GGA-PBEsol gives ordered In0.5Al0.5N (space group R-3m) a frequency of the lowest Γ-point optical mode (negative values denote imaginary frequencies) of 184.9 cm-1, an average linear thermal expansion coefficient at 300 K of 9.308 ppm/K, a CTE perpendicular to c at 300 K of 9.627 ppm/K, a linear thermal expansivity along c at 300 K of 8.671 ppm/K, a Grüneisen parameter at 300 K of 1.953 and a Cp (300 K) of 39.18 J/(mol K).
r²SCAN, harmonic predicts that Cl6 Cs2 Ir1 Tl1 (space group Fm-3m) (element: Cs) has an upper-to-lower edge frequency ratio of the lowest phonon band gap (r2SCAN, 1 if no gap) of 1.47, a r2SCAN-calculated energy of zero-point motion of 23.4 meV atom⁻¹, a vibrational contribution to the entropy at 298 K using the r²SCAN functional of 461 J/(mol K), an average vibrational frequency of Cs (r2SCAN) of 42 cm-1, a cesium mean force constant ⟨F⟩ calculated with r2SCAN of 15 N/m and an RMS displacement of Cs along one axis at 0 K (r2SCAN) of 0.0572 angstrom.
PET-OMAD-S (machine-learned potential) gives diamond (carbon) (C) an average linear thermal expansion coefficient at 300 K of 1.258 ppm/K, a Grüneisen parameter at 300 K of 0.827, a Cp (300 K) of 6.557 J/(mol K) and an entropy (298.15 K) of 2.480 J/(mol K). When it is measured, the linear thermal expansion coefficient is 1 10⁻⁶/K (293 K, selected literature value), the Grüneisen parameter is 1.1 (diamond, 293 K, from expansion), the heat capacity is 6.25 J/(mol K) (diamond) and the standard entropy is 0.5829 cal/(mol K) (diamond, 298 K).
a learned potential, harmonic, on a structure that the potential relaxed and DFT didn't gives Gd1 H6 Mg1 Os1 (space group F-43m) (element: H) a MLIP ratio of the top to the bottom of the first phonon gap (1 if gapless) of 1.07, a MLIP zero-point energy E_ZPE of 138.4 meV atom⁻¹, a MLIP vibrational entropy S_vib at 298 K of 137.7 J/(mol K), a H-projected average phonon frequency ⟨ω⟩ (ML potential) of 1050 cm-1 and a 1D u_rms (H, 298 K, ML potential) of 0.166 angstrom.
r²SCAN, harmonic predicts that RhIrAl2 (space group Fm-3m) has an upper-to-lower edge frequency ratio of the lowest phonon band gap (r2SCAN, 1 if no gap) of 1.3, a r2SCAN-calculated energy of zero-point motion of 43.6 meV atom⁻¹ and a vibrational contribution to the entropy at 298 K using the r²SCAN functional of 102.8 J/(mol K).
PET-OMAD-S (machine-learned potential) gives Ga3NP2 (space group P3m1) an entropy (298.15 K) of 150.60 J/(mol K).
PET-OMAD, quasi-harmonic to first order, at constant pressure (on a structure that the potential relaxed and DFT didn't) predicts that As1 Sb1 Ta1 (space group C2/m) has a constant-pressure heat capacity at 300 K from a machine-learning potential of 72.0 J/(mol K).
GGA-PBEsol gives rocksalt sodium hydride (NaH) (at 3 GPa) an average linear thermal expansion coefficient at 300 K of 21.82 ppm/K, a Grüneisen parameter at 300 K of 1.067, a Cp (300 K) of 32.74 J/(mol K) and an entropy (298.15 K) of 34.24 J/(mol K). Experiment gives NaH (Fm-3m) at ambient pressure a linear thermal expansion coefficient of 64 10⁻⁶/K (300 to 673 K), a heat capacity of 36.4 J/(mol K) (298.15 K, evaluated compilation) and a standard entropy of 40.02 J/(mol K) (298 K).